Simulation summary

Task: estimate the HSE06 with spin–orbit coupling result for conduction electrons in 1T-HfSe2.
Answer: Seebeck coefficient at 900 K (doping 1e+18 per cm³) -548 μV/K, Seebeck coefficient at 900 K (doping 1e+19 per cm³) -532 μV/K, Seebeck coefficient at 900 K (doping 1e+20 per cm³) -339 μV/K and Seebeck coefficient at 900 K (doping 1e+21 per cm³) -154 μV/K

Task: estimate the TASK result for GeHfO4 (No. 20).
Answer: computed smallest direct gap 7.164 eV

Q: What does r2SCAN+rVV10 give for MnZrI6 (P-31c)?
A: The barrier to sliding is 1.55 meV/Å² and the barrier to sliding, at the harder gap if there are two is 1.55 meV/Å².

Task: estimate the r²SCAN result for Y3ZrCu4 (No. 123).
Answer: mean Bader charge (Y) 1.50 e, mean Bader charge (Zr) 1.33 e and mean Bader charge (Cu) -1.46 e

Q: What does HSE give for zirconium on the scandium site in orthorhombic perovskite ScAlO3 (remark: further charges may be stable)?
A: The transition level above valence band (+1/0) is 5.68 eV and the transition level below conduction band (+1/0) is 0.89 eV.

Measurements on Co2FeSi (Fm-3m) find a saturation moment per atom of 1.5 μB (Heusler L2_1, low temperature magnetometry).
Q: What does GGA-PBEsol give for Co2FeSi (Fm-3m)?
A: The net magnetic moment is 1.32 μB per atom.

Q: What does HSE give for a neutral oxygen-site vacancy (site 8 of 12) in V5O12 (No. 1) (34-site supercell, μ_O at the O-rich limit)?
A: The formation energy is 1.75 eV.

Task: estimate the r2SCAN+rVV10 result for C9H12Cl2NO4P (No. 2).
Answer: electron mass (at 3° from a) 2.9 m_e and electron mass (at 14° from the normal to the ac plane) 5.0 m_e